Simulation summary

According to r²SCAN, tetragonal Pt9ZnGa2 (P4/mmm, No. 123) has a volume per atom of 14.9 Å³ per atom.

At the r2SCAN+U level, Zn2NiAsO6 (C2/c) shows a 46 component of the elastic stiffness tensor in Voigt notation of 9.0 GPa.

At the r²SCAN level, CaDyReH6 (F-43m) (remark: 4f levels left out) shows an E_above_hull of 0.0 meV per atom, a density of 7.17 g/cm^3 and a spin-orbit-corrected formation energy per atom of -0.635 eV/atom.

At the r²SCAN level, Nb2SiO4 (Fd-3m) shows a magnetization M of 0.00 μ_B/atom.

According to r2SCAN+DMFT at 600 K with a fixed double counting, monoclinic Mn2Al9 (C2/m, No. 12) (double counting: fixed, bands: r2scan, kelvin: 600) has a magnetic-ion character at the poorer band edge in DMFT, set to 0 if gapless or if a wide band determines the gap of 0.00 %.

According to r²SCAN, orthorhombic La3ScO6 (Cmc21, No. 36) (remark: signs depend on the cell's orientation) has a Pockels coefficient r33 of 3.88 pm/V, a Pockels coefficient r23 of -2.57 pm/V, a Pockels coefficient r51 of -1.58 pm/V, a Pockels coefficient r13 of -1.57 pm/V and a Pockels coefficient r42 of -1.27 pm/V.

At the r²SCAN level, rhombohedral Li6SeO6 (R-3, No. 148) shows an avg. Bader vol. (Li) of 3.0 Å3, an avg. Bader vol. (Se) of 6.3 Å3 and an avg. Bader vol. (O) of 15.0 Å3.

According to r2SCAN+rVV10, monoclinic RbCaPS4 (P21/m, No. 11) has a hole mass along the b-axis of 0.61 m_e, a m*_h,a of 6.7 m_e and an out-of-plane hole effective mass (⊥ ab) of 10 m_e.

According to HSE, orthorhombic BiGe2Te4 (Cmcm, No. 63) has a calculated VBM–CBM gap of 0.00 eV.

According to HSE, the Ge 3d5/2 core level of hexagonal Ge2Sb2Te5 (P-3m1) has an electron binding energy with the valence band edge E_v taken as zero of 29.40 eV.

According to r²SCAN, monoclinic Sc6GaSe3S2 (C2/m, No. 12) has a small-sphere absorption in water over the 400–700 nm range of 28 μm²/μm³ and a small-sphere absorption in water over the 700–1350 nm range of 10 μm²/μm³.

According to HSE, orthorhombic Au4CuSn3 (Pmm2, No. 25) has a lowest zone-center optical phonon frequency (negative if imaginary) of 22.59 cm^-1.

At the r2SCAN+D4 level, trigonal Ta4Sb7Se17 (P3, No. 143) shows a modulus of rigidity of 11 GPa and a modulus of elasticity of 30 GPa.

According to r²SCAN, rhombohedral V2Cr2Al (R-3m, No. 166) has a ħω_p (intraband, unscreened) of 2.47 eV, a minimum unscreened plasma energy over polarizations of 2.06 eV, a lowest plasmon excitation energy of 16.69 eV, a fraction of incident sunlight absorbed by an opaque specimen of 46 %, a luminous transmittance of a 10 nm thick film of 14 % and a width of the hyperbolic region of 0.00 eV.

Measurements on FeNi3 (Pm-3m) find a = 3.552 Å (Cu3Au (L1_2) type, ordered state). At the BLYP level, L12 FeNi3 (Pm-3m) shows a lattice constant a of 3.599 angstrom.

At the r²SCAN level, AgAuF4 (Immm) shows a r2SCAN gap without SOC of 1.78 eV.

At the r2SCAN+rVV10 level, Au(O2)F (C2221) shows a ΔE_f of -0.36 eV/atom.

According to r²SCAN, hexagonal Hf3FeAl3Si2 (P-62m, No. 189) has a Hf-site V_zz of -7.88 ×10²¹ V/m², a η of the EFG at Hf of 0.63, a Hf quadrupolar coupling constant C_Q (absolute value) of 642 MHz, a highest NQR transition frequency for Hf of 132 MHz, a Fe-site V_zz of -0.50 ×10²¹ V/m² and a η of the EFG at Fe of 0.00.

According to HSE, tetragonal Sm2MgGe2 (P4/mbm, No. 127) (remark: 4f levels left out) has a calculated VBM–CBM gap of 0.00 eV.

At the r²SCAN level, Pt3Cu2 (P-3m1) shows a Pt 5d projected DOS at the Fermi level (states/eV per Pt atom) of 0.85 and a Cu 3d projected DOS at the Fermi level (states/eV per Cu atom) of 0.32.

At the r2SCAN+rVV10 level, the (100) face of cubic K2MgZnF6 (Fm-3m, No. 225) (remark: from the mean of two faces 1.3 eV apart) shows a surface semilocal IP of 7.08 eV and a depth of the conduction band minimum below the vacuum level in semilocal DFT of 0.52 eV.

At the r2SCAN+rVV10 level, a tetragonal MoO2(100)/tetragonal TaTe4(100) stack shows a work per unit area to separate the interface into two free surfaces of 0.34 J m-2, a closest atomic contact across the interface of 2.87 angstrom and a contact potential difference Φ(MoO2) − Φ(TaTe4) of 1.40 eV.

At the r²SCAN level, Pd2PtAu3 (P-1) shows a calculated VBM–CBM gap of 0.00 eV.

According to r2SCAN+U, orthorhombic Sr4MnTaO8 (Cmmm, No. 65) has a VB1–VB2 splitting in the spin channel of the VBM of 1.65 eV.

At the r²SCAN level, trigonal Ba2CuPtO6 (P-3m1, No. 164) shows a 11 component of the elastic stiffness tensor in Voigt notation of 148 GPa, a 12 component of the elastic stiffness tensor in Voigt notation of 59.4 GPa, a 13 component of the elastic stiffness tensor in Voigt notation of 38.4 GPa, a 33 component of the elastic stiffness tensor in Voigt notation of 218 GPa, a 44 component of the elastic stiffness tensor in Voigt notation of -6.7 GPa and a 14 component of the elastic stiffness tensor in Voigt notation of 4.1 GPa.

According to r²SCAN, cubic Ca3Cu6Zn2 (Im-3m, No. 229) has a color coordinate L* of 83, a CIE a* of 3, a CIE 1976 b* coordinate of 10 and a chroma C* of 11.

According to r2SCAN with spin–orbit coupling, Zn2Mn3O8 (P63mc) has a magnetocrystalline anisotropy K of 0.24 MJ/m³, a magnetocrystalline anisotropy (MCA) of 0.065 meV per magnetic atom, a magnetocrystalline anisotropy field μ₀H_A of 0.75 T, a dimensionless magnetic hardness (κ) of 0.69, a theoretical (BH)_max of 125 kJ/m³ and a spin magnetization of 0.79 T.

At the r²SCAN level, Ba3Pd2Ga3 (Cmcm) shows a 5p-projected electron count per Ba site in the occupied bands of 5.9, a Ba 5p-band center vs. E_F (occupied states) of -13.96 eV, a 4d-projected electron count per Pd site in the occupied bands of 9.4, a Pd 4d-band center vs. E_F (occupied states) of -3.14 eV, a 4s-projected electron count per Ga site in the occupied bands of 1.5 and a Ga 4s-band center vs. E_F (occupied states) of -5.89 eV.

At the r²SCAN level, orthorhombic Ba3Ti2O7 (Fmm2, No. 42) shows a maximum squared thickness-shear coupling factor of 53.8 %, a maximum clamped-film piezoelectric constant e_31,f of 4.38 C/m2 and a largest piezoelectric energy harvesting (PEH) figure of merit of 29.1 GPa.

Experiment gives BaSe3 (P-421m) a band gap of 1.6 eV (powder, optical absorption edge). At the HSE level, tetragonal BaSe3 (P-421m, No. 113) shows a calculated VBM–CBM gap of 1.91 eV.

At the r²SCAN level, Lu2Zr2S7 (Fd-3m) (remark: doubtful) shows a hole effective mass (harmonic mean over directions) of 0.502 m_e.

At the r2SCAN+rVV10 level, tetragonal Al2HfS5 (I41/amd, No. 141) shows a magnetization M of 0.00 μ_B/atom.